First-principles data

crystal & symmetry & case & method & V/N [Å^3/atom] & measured \\
\hline
tetragonal B4CeIr4 & P42/n & - & DFT-r2SCAN & 13.0 & - \\
rhombohedral Bi10Te3 & R-3m & - & r2SCAN+D4 & 35.7 & - \\
NiGaCm3S7 & P63 & - & DFT-r2SCAN & 21.2 & - \\
triclinic C16H11N2OP & P-1 & - & r2SCAN+rVV10 & 9.9 & - \\
RhPd14Ag & Amm2 & - & DFT-r2SCAN & 15.1 & - \\
tetragonal HgMgTe4Zn2 & I-42m & - & DFT-r2SCAN & 31.5 & - \\
monoclinic Hf2N3Y2 & C2/m & - & DFT-r2SCAN & 15.1 & - \\
Ti2PtPdGa2 & P-6m2 & at 4 GPa & DFT-HSE06 & 14.7 & - \\
Pr2Zr2O7 & Fd-3m & - & r2SCANh & 14.1 & - \\
orthorhombic CoFeIr8 & Cmmm & - & MACE-MPA-0 (machine-learned potential) & 13.9 & - \\
hexagonal GaInTe2 & P63mc & - & DFT-r2SCAN & 34.5 & - \\
trigonal Ge2LaLiPt2 & P-3m1 & - & DFT-r2SCAN & 18.6 & - \\
orthorhombic disodium ditungstate & Pnma & - & DFT-r2SCAN & 12.7 & Na2W2O7 (Cmce): volume = 14.36 Å³/atom (diffraction) \\
rhombohedral CdS6Zn5 & R3 & uniaxial strain ∥ [11-20]: +1.5% & DFT-r2SCAN & 20.6 & - \\
Sc3Zr2 & C2/c & - & DFT-r2SCAN & 24.0 & - \\
nitratine (NaNO3) & R-3c & - & DFT-PBEsol & 12.5 & volume = 12.48 Å³/atom (293 K, diffraction) \\